Y8Mg in Fmmm was studied in r²SCAN, where its mean Bader charge (Y) equals 0.19 e and its mean Bader charge (Mg) equals -0.85 e.
Within HSE06, the neutral Sr vacancy in SrCaNI in #160 (28-atom supercell, referenced to the pure elements) (remark: doubtful: it includes the strain energy of another functional's geometry) is found to have a formation energy of 4.40 eV.
ordered SnTe0.25Se0.75 in #6 was studied in r2SCAN+rVV10, where its electrons per atom (filled shells, Sn 5s) equals 1.9, its band centre from the Fermi level (filled shells, Sn 5s) equals -6.49 eV, its electrons per atom (filled shells, Sn 5p) equals 1.8, its electrons per atom (filled shells, Te 5s) equals 1.8, its band centre from the Fermi level (filled shells, Te 5s) equals -11.88 eV and its electrons per atom (filled shells, Te 5p) equals 4.3.
ordered Ba1.5Sr0.5Sn in #72 was studied in r²SCAN, where its bulk over shear modulus equals 1.70, its longitudinal sound speed equals 2.77 km/s, its transverse sound speed equals 1.59 km/s, its mean sound speed equals 1.77 km/s, its Debye temperature equals 149 K and its minimum lattice thermal conductivity equals 0.26 W/(m K).
Within r2SCAN + SOC, Ba3Si4 in #136 (remark: The undoped crystal's own electrons and holes change the coefficient by 10 μV/K or more up to 10¹⁹ per cm³ at 300 K, up to 10²⁰ at 600 K and up to 10²¹ at 900 K, and the second set's often at heavier doping and lower temperature too. Those values, of which some even have their sign reversed, hang on the gap, and on giving electrons and holes the same relaxation time. r2SCAN usually makes a gap too narrow. HSE06 gives these bands a gap of 0.33 eV) is found to have a undoped carriers of each sign (300 K) of 5.6e+18 per cm³, a undoped carriers of each sign (600 K) of 4.3e+19 per cm³ and a undoped carriers of each sign (900 K) of 1.2e+20 per cm³.
Within r2SCAN+rVV10 with HSE06 band edges, the cubic Laves phase ScNi2 (100)/orthorhombic Mg2SiO4 (010) interface (remark: this method failed a lab check: a barrier's change between two metals on one substrate) is found to have an electron barrier of 2.12 eV and a hole barrier of 4.66 eV.
Within HSE06, La3WO6(BO3) in #173 is found to have a calculated least direct gap of 4.88 eV.
Within HSE06, a statistically disordered mixed crystal of Ga0.367In0.633N in #186 is found to have a calculated band gap with spin-orbit coupling of 1.35 eV and a calculated gap bowing of 1.07 eV.
Within r²SCAN, ZrPd2Zn3 in #191 is found to have a unscreened plasma energy of free electrons of 4.72 eV, a least unscreened plasma energy over polarisations of 4.04 eV, a lowest plasmon of 12.22 eV, a plasmonic quality −ε1/ε2 at 633 nm of 0.12, a sunlight absorbed by an opaque piece of 39 % and a daylight through a 10 nm film of 27 %.
Within r²SCAN, Y6Ni2In in #71 is found to have an electrons per atom (filled shells, Y 4d) of 2.0, a band centre from the Fermi level (filled shells, Y 4d) of -1.45 eV, an electrons per atom (filled shells, Ni 3d) of 8.9, a band centre from the Fermi level (filled shells, Ni 3d) of -2.01 eV, an electrons per atom (filled shells, In 5s) of 1.2 and a band centre from the Fermi level (filled shells, In 5s) of -5.76 eV.
Within r2SCAN+U, Li2CrCl4 in C2/c is found to have a magnetic moment of 0.00 μB/atom.
Within MS-PBEl, Co2WAl in P4/mmm is found to have a density of states within about 0.2 eV of the Fermi level of 0.327 states/eV per atom and a mean Fermi velocity of 5.230 10⁵ m/s.
Within HSE06, Ta2Se3 in #11 is found to have a calculated band gap with spin-orbit coupling of 0.00 eV.
Within RPBE, KY(TeO3)2 in Pnma is found to have a volume of 20.4 Å³/atom. As measured, KY(TeO3)2 (Pnma) has a volume of 17.39 Å³/atom (298 K, diffraction).
S on O's site in amorphous WO3 (mean over sites) was studied in r²SCAN (remark: the same calculation in HSE06 failed its lab check; a learned potential made the glass), where its transition level above valence band (+2/+1) equals 2.06 eV, its transition level above valence band (+1/0) equals 1.06 eV, its transition level above valence band (0/-1) equals 2.62 eV and its transition level above valence band (+2/0) equals 1.56 eV.
Within r²SCAN, BaAlGe in #187 is found to have a vibrational free energy (50 K) of 26 meV/atom, a vibrational free energy (100 K) of 20 meV/atom, a vibrational free energy (200 K) of -6 meV/atom, a vibrational free energy (298 K) of -42 meV/atom, a vibrational free energy (600 K) of -196 meV/atom and a vibrational free energy (1000 K) of -460 meV/atom.
Within r²SCAN, CsK2Ho(PO4)2 in #164 is found to have a highest phonon frequency of 1170 cm-1, a highest longitudinal phonon frequency at gamma of 1170 cm-1, a mean phonon frequency of 392 cm-1, a Debye temperature of the mean phonon frequency of 752 K, a widest phonon gap of 373 cm-1 and a zero point energy of 72.9 meV/atom.
TiRhPtZn in I-4m2 was studied in r²SCAN, where its electrons per atom (filled shells, Ti 3d) equals 2.8, its band centre from the Fermi level (filled shells, Ti 3d) equals -2.73 eV, its electrons per atom (filled shells, Rh 4d) equals 8.5, its band centre from the Fermi level (filled shells, Rh 4d) equals -2.83 eV, its electrons per atom (filled shells, Pt 5d) equals 9.0 and its band centre from the Fermi level (filled shells, Pt 5d) equals -4.12 eV.
AsF3 in Ama2 was studied in r2SCAN+D3(BJ), where its onset of strong absorption (10 per μm) equals 6.210 eV, its reflectance at 589 nm equals 5.164 %, its refractive index at 589 nm equals 1.588, its extinction coefficient at 589 nm equals 0.000, its refractive index at 193 nm equals 2.490 and its extinction coefficient at 193 nm equals 0.563.
Within PET-OMAD-S+D3(BJ) (machine-learned potential), a nanosheet of tungstenite (WS2) in #194 (thickness of 3 layers) is found to have a cleavage energy of 0.95 J/m2.
Ba3Rh2Sn4 in #12 was studied in r²SCAN, where its states at the Fermi level per eV per atom of its element (Ba 5d) equals 0.54, its states at the Fermi level per eV per atom of its element (Rh 4d) equals 0.55, its states at the Fermi level per eV per atom of its element (Sn 5s) equals 0.044 and its states at the Fermi level per eV per atom of its element (Sn 5p) equals 0.42.
Within r²SCAN, rammelsbergite (NiAs2) ((001) plane strained biaxially by +2.25%, remaining dimensions unchanged) is found to have a density of states within about 0.2 eV of the Fermi level of 0.396 states/eV per atom, an energy relative to the unstrained cell of 13.46 meV/atom and a mean in-plane stress, positive in tension of 5.805 GPa.
In3GaNSb3 in #6 was studied in PET-OMat-S (machine-learned potential), where its bulk modulus equals 42 GPa.
Within r²SCAN, CuGaO3 in #161 is found to have a density of 6.31 g/cm³, an energy above competing phases of 53 meV/atom and a cohesive energy of 4.35 eV/atom.